Simulation summary

CsErCuSe3 (Cmcm); r2SCAN+rVV10; total magnetization excluding 4f moments 0.00 μB per formula unit
triclinic MnIn₂F₆ (P-1, triclinic); r2SCAN+U; effective mass of electrons at an angle of 13° to the crystallographic c axis 0.52 m_0; electron effective mass at 26° from the normal to the ac plane 1.2 m_0; conduction-band effective mass 31° off the bc-plane normal 2.1 m_0
triclinic C₂₄H₂₃NO₅S (P1, triclinic); r2SCAN+rVV10; V_zz(N) -7.16 ×10²¹ V/m²; electric field gradient asymmetry η at the nitrogen nucleus 0.42; absolute value of eQV_zz/h at the nitrogen nucleus 3.54 MHz; highest nuclear quadrupole resonance frequency of nitrogen 3.03 MHz; V_zz(S) 15.7 ×10²¹ V/m²; electric field gradient asymmetry η at the sulfur nucleus 0.44
C2H9N2O5PTi (P21/c); HSE06 hybrid DFT; computed smallest direct gap 4.92 eV; computed E_gap with SO coupling 4.92 eV
Mn2As (P4/nmm); PBEsol+DMFT at 600 K with a fixed double counting, paramagnetic; charge gap of the paramagnetic DMFT solution 0.0 eV; largest instantaneous local magnetic moment along one axis from DMFT 3.82 μB; local magnetic moment at long times in dynamical mean-field theory 3.70 μB
orthorhombic Mn₅Ge (Cmmm, orthorhombic); PBEsol+DMFT at 600 K with a fixed double counting; magnetic-ion character at the poorer band edge in DMFT, set to 0 if gapless or if a wide band determines the gap 0.00 %; DMFT lasting moment m averaged over the Mn sites 3.10 μB
cinnabar HgTe (P3121); HSE06 hybrid DFT; computed smallest direct gap 1.21 eV; vs expt.: HgTe (F-43m): band gap = 0 eV (a semimetal, at an unstated temperature)
triclinic Cu₂HgSnS₂Se₂ (P1, triclinic), 1 GPa; r2SCAN meta-GGA; lattice parameter a 6.892 Å; b-axis lattice constant 6.937 Å; lattice parameter c 7.997 Å; volumetric mass density 6.136 g/cm3; nearest-neighbor distance averaged over all atoms 2.369 Å; min. Sn–1NN distance 2.451 Å
film of orthorhombic GeS(100) on hexagonal CdS(11-20); r2SCAN+rVV10 with HSE06 band edges; valence-band offset (GeS minus CdS) 1.08 eV; conduction-band offset (GeS minus CdS) 0.58 eV
rhombohedral Sb₂S₃ (R-3m, rhombohedral), mobile holes (h⁺); r2SCAN+SOC (remark: The undoped crystal's own electrons and holes change the coefficient by 10 μV/K or more up to 10¹⁸ per cm³ at 600 K and up to 10¹⁹ at 900 K, and the second set's often at heavier doping and lower temperature too. Those values hang on the gap, and on giving electrons and holes the same relaxation time. r2SCAN usually makes a gap too narrow. HSE06 gives these bands a gap of 0.70 eV); (S²σ/τ)_max at T = 300 K subject to abs(S) ≥ 100 μV/K 25 ×10¹⁰ W/(m K² s)
hexagonal LaNi₆Ge₄ (P-6m2, hexagonal), In dopant on a Ge site (InGe) (9-fold site), 1/12 substitution; SOGGA; substitutional energy 1.36 eV
(001) monoclinic C₁₆H₁₂CdCl₂N₄O₂ surface (C2/c, monoclinic), H termination above H and H; r2SCAN+rVV10; outward shift δz of outer H atoms with respect to mid-slab 0.00 Å